Computed values

monoclinic ordered Mg0.5Cd0.5Te0.25Se0.75 in C2; r2SCAN; formation energy per atom: -1.03 eV per atom
ZnGa2O4(111) with a Ti2O(0001) overlayer; r²SCAN+rVV10 (remark: this method failed a lab check: work of separation); interface separation energy: 3.68 J m-2
Sr2MgPd3As4 in P-4m2; r2SCAN; Sr 4d partial density of states at the Fermi level per eV per Sr atom: 0.15; Pd 4d partial density of states at the Fermi level per eV per Pd atom: 0.30; As 4s partial density of states at the Fermi level per eV per As atom: 0.024; As 4p partial density of states at the Fermi level per eV per As atom: 0.37
trigonal Al2TmGe2 in P-3m1; r2SCAN; formation energy per atom: -0.45 eV per atom
calcium ferrite-type In2SrO4; r²SCAN (on a learned potential's structures, which DFT didn't relax again where its forces were small, with any size correction from that potential's own relaxations); E_m (Cu_i, lowest-barrier path): 0.589 eV
orthorhombic NbBi2CaO8 in Cmmm; r2SCAN; ε_2^inter(0.5 eV): 1.9; ε_2^inter(0.75 eV): 1.2; ε_2^inter(1 eV): 1.5; ε_2^inter(1.25 eV): 0.71; ε_2^inter(1.5 eV): 0.22; ε_2^inter(2 eV): 0.47
Sr3Pd6Ga2 in Im-3m; r2SCAN; ε_2^inter(3 eV): 9.3; ε_2^inter(5 eV): 3.6
TiN(100) with a fcc Co(111) overlayer; r²SCAN+rVV10; interface separation energy: 2.48 J m-2; shortest nearest-neighbour distance across the interface: 2.04 Å; contact potential V_c: 2.30 eV
hexagonal Ga3Pt2IrLa3 in P-62m; r2SCAN; La 5d partial density of states at the Fermi level per eV per La atom: 0.56; La 4f partial density of states at the Fermi level per eV per La atom: 0.097; Ir 5d partial density of states at the Fermi level per eV per Ir atom: 0.34; Pt 5d partial density of states at the Fermi level per eV per Pt atom: 0.13; Ga 4s partial density of states at the Fermi level per eV per Ga atom: 0.032; Ga 4p partial density of states at the Fermi level per eV per Ga atom: 0.48
LaNiRuAs2 in P4/nmm; r2SCAN; formation energy per atom: -0.91 eV per atom
Zr5Al3C(10-10) on AlInN2(100) [wurtzite (11-20)]; r²SCAN+rVV10 with HSE06 band edges (remark: this method failed a lab check: a barrier's change between two metals on one substrate); φ_Bn: 0.97 eV; φ_Bp: 1.54 eV
rhombohedral Ni8Y3Ca in R3m; r2SCAN; distance between nearest nickel atoms: 2.50 Å; minimum Y–Ni interatomic distance: 2.91 Å; minimum Ca–Ni interatomic distance: 2.95 Å
tetragonal PtRuZr2Sb2 in I-42d, T = 600 K; r2SCAN; phonon frequency at 50% of cumulative κ_lat (grain size 100 nm): 71 cm⁻¹; phonon frequency at 90% of cumulative κ_lat (grain size 100 nm): 166 cm⁻¹
inverse spinel Co2NiO4 in P4_122; r²SCAN+U; number of electrons in occupied 3d states per Ni atom: 8.1; DOS-weighted average of E − E_F over occupied Ni 3d states: -3.48 eV; number of electrons in occupied 3d states per Co atom: 7.1; DOS-weighted average of E − E_F over occupied Co 3d states: -2.90 eV; number of electrons in occupied 2p states per O atom: 5.1; DOS-weighted average of E − E_F over occupied O 2p states: -4.15 eV
cubic RhSrRa2O6 in Fm-3m; HSE06; calculated electronic band gap: 1.31 eV
AuInF5 in P4/n; rVV10; formation energy per atom: -1.67 eV per atom
Zn4Se3S in P-43m, (110) surface, ending in Zn2SeS over Zn2Se2, from the bulk band edges; r2SCAN; surface electron affinity: 3.97 eV
orthorhombic FeLi2Cl4 in Cmmm; r²SCAN+U; energy above the convex hull: 5 meV atom⁻¹; theoretical density: 2.58 g/cc
K2NiF4-type CoLaSrO4 in I4mm; r²SCAN+U; maximum phonon wavenumber: 749 cm⁻¹; frequency of the uppermost LO branch as q → 0: 691 cm⁻¹; average phonon frequency ⟨ω⟩: 312 cm⁻¹; Debye temperature from the mean phonon frequency: 598 K; largest frequency gap in the phonon band structure: 0 cm⁻¹; zero-point vibrational energy (ZPVE): 58.0 meV atom⁻¹
AgMg2GaS4 in I-42m, Ag on Mg's site; r²SCAN with HSE06 band edges; no. of unpaired e⁻ (charge 0): 1; no. of unpaired e⁻ (charge -1): 0.00
orthorhombic Ni4SrAs2 in Cmmm; r2SCAN; Bader partial charge averaged over Sr sites: 1.43 e; Bader partial charge averaged over Ni sites: -0.01 e; Bader partial charge averaged over As sites: -0.69 e
hexagonal Ti4SnC2Bi in P-6m2; r2SCAN; average interband dielectric loss factor ε″ over the 800–2500 nm band: 32
Eu2Co(BO3)2 in C2/m; HSE06; calculated smallest direct gap: 1.23 eV
tetragonal CuPb2O2F2 in I4/mmm; r2SCAN; lowest optical-branch frequency at the BZ center (negative for an imaginary mode): -43.08 cm⁻¹
monoclinic RhCa4N in C2/c; r2SCAN; real part of the relative permittivity at 633 nm: -0.24; dielectric loss factor ε″ at 633 nm wavelength: 9.4
hexagonal TiSe in P-6m2; MACE-MPA-0 (machine-learned potential); mean atomic volume: 17.2 A^3/atom; vs expt.: TiSe (P63/mmc): volume 17.06 Å³/atom (diffraction)
tetragonal Rh2YB2C in I4/mmm; r2SCAN; rms vibrational amplitude of yttrium along a single axis at T = 298 K: 0.088 Å; rms vibrational amplitude of rhodium along a single axis at T = 298 K: 0.065 Å; rms vibrational amplitude of boron along a single axis at T = 298 K: 0.079 Å; rms vibrational amplitude of carbon along a single axis at T = 298 K: 0.080 Å
hexagonal BiMnMg14 in P-6m2, substitutional Ca impurity at the Mg site (next to 2 Bi and 10 Mg), 1 in every 42 substituted; HSE06 (remark: doubtful: it includes the strain energy of another functional's geometry); substitutional energy: -0.28 eV
BiCuPtS3 in P212121; r²SCAN shifted to the HSE06 gap; calculated onset–gap separation (E_onset − E_gap): 0.14 eV; lowest photon energy with direct absorption coefficient α_dir ≥ 10 μm⁻¹: 1.64 eV; direct absorption coefficient at 589 nm: 36 per μm; ideal solar cell efficiency for a 0.5 μm thick absorber with direct absorption only: 29.0 %
K3LiAs2O7 in C2221; r2SCAN; energy above the convex hull: 0.0 meV atom⁻¹; atomisation energy per atom: 4.17 eV per atom; theoretical density: 3.15 g/cc
orthorhombic TbNiSO7H3 in P2_12_12_1; r²SCAN+U and HSE06; high-frequency dielectric constant: 2.80; phonon contribution to the static permittivity: 4.65; refractive index (RI): 1.67; optical anisotropy Δn: 0.031; reflectance in the transparent region below the gap: 0.063; electronic polarizability α_e: 12.0 Å³ per formula unit
Ba2CdS3 in Pnma; r²SCAN+rVV10; average Bader volume per Ba atom: 26.8 Å^3; average Bader volume per Cd atom: 19.0 Å^3; average Bader volume per S atom: 31.5 Å^3